Simulation summary

| Formula | Symmetry | System | measured | Method | Remark | Elastic Debye temperature θD [K] |
|---|---|---|---|---|---|---|
| Ge1 Ir1 Ru1 V1 | P4mm, No. 99 | - | - | PBEsol | - | 365.3 |
| AlBP2 | P3m1 | - | - | PBEsol | - | 688.7 |
| Br3 F1 Na4 | Pm3̄m, No. 221 | - | - | PET-OMAD-S (machine-learned potential) | - | 247.7 |
| C2 Ta1 Zr1 | P4/mmm, No. 123 | - | - | r2SCAN | - | 651.3 |
| Al2 Cu1 Ti1 | P6̄m2, No. 187 | - | - | r2SCAN | - | 550.3 |
| H1 I3 Na4 | Pm3̄m, No. 221 | - | - | PBEsol | - | 182.8 |
| wurtzite BeO | P63mc | - | Debye temperature 1200 K (calorimetric, from low-temperature specific heat) | PBEsol | - | 1237 |
| Ru1 Ta1 Ti1 W1 | F4̄3m, No. 216 | on the lattice of TaWMoRu | - | r2SCAN | - | 315.6 |
| B1 In1 N2 | P4̄m2, No. 115 | - | - | PBE | - | 640.3 |
| Al1 Cu2 Ti1 | P4mm, No. 99 | - | - | r2SCAN | - | 396.7 |
| TaWMo2 | Fm-3m | - | - | PBEsol | - | 386.5 |
| scheelite-type BaWO4 | I41/a | - | - | PBEsol | doubtful | 259.0 |
| YGaN2 | P-4m2 | - | - | PBEsol | - | 340.3 |
| Ta1 Ti1 W2 | P4mm, No. 99 | - | - | r2SCAN | - | 282.4 |
| Cd3 Pb1 | Pm3̄m, No. 221 | - | - | PBEsol | - | 119.0 |
| stishovite (SiO2) | P42/mnm | at 4 GPa | SiO2 (stishovite, P42/mnm) at ambient pressure: Debye temperature 1217 K (298 K, from elastic constants, from room-temperature elastic moduli) | PBEsol | - | 1180 |
| ordered In₀.₅Ga₀.₅N | P4̄m2, No. 115 | - | - | PBEsol | - | 468.5 |
| Al2 S3 | Cc, No. 9 | - | - | PBEsol | - | 379.5 |
| D022 TiAl₃ | - | at 1.5 GPa | TiAl3 (I4/mmm) at ambient pressure: Debye temperature 681 K (single crystal, 295 K, from elastic constants, ultrasonic velocities) | PBEsol | - | 690.6 |
| Ag2 Au1 In1 | P3̄m1, No. 164 | - | - | PBEsol | - | 165.0 |
| ScAl2BiO6 | R3 | - | - | MACE-MPA-0 (machine-learned potential) | - | 557.1 |
| AlB2-type ScB₂ | - | at 15 GPa | ScB2 (P6/mmm) at ambient pressure: Debye temperature 550 K (calorimetric, low temperature, acoustic modes only convention, low-temperature heat capacity) | PBEsol | - | 1196 |
| Mo2CGe | P-6m2 | - | - | r2SCAN | - | 581.4 |
| hexagonal close-packed Li | - | - | Debye temperature 355 K (hcp, calorimetric, low-temperature limit) | PBEsol | - | 353.4 |
| C2 Hf1 Ta1 | P3̄m1, No. 164 | - | - | PBEsol | - | 517.4 |
| In1 N2 Ti1 | P4/mmm, No. 123 | on the lattice of HfTiN2 | - | r2SCAN | - | 649.2 |
| As2 Ta1 | I4/mmm, No. 139 | - | - | PBEsol | - | 371.6 |
| LuLi | Pm-3m | - | - | r2SCAN | - | 214.5 |
| Cu1 Ir1 | P4/mmm, No. 123 | - | - | LDA | - | 324.3 |
| Al2 C2 Mn1 Sc5 | I4/mmm, No. 139 | - | - | MACE-MPA-0 (machine-learned potential) | - | 589.6 |
| Co1 Mn1 Ru1 Si1 | F4̄3m, No. 216 | - | - | PBEsol | - | 521.9 |
| Al1 In2 N1 P2 | Imm2, No. 44 | - | - | SevenNet-l3i5 (machine-learned potential) | - | 313.3 |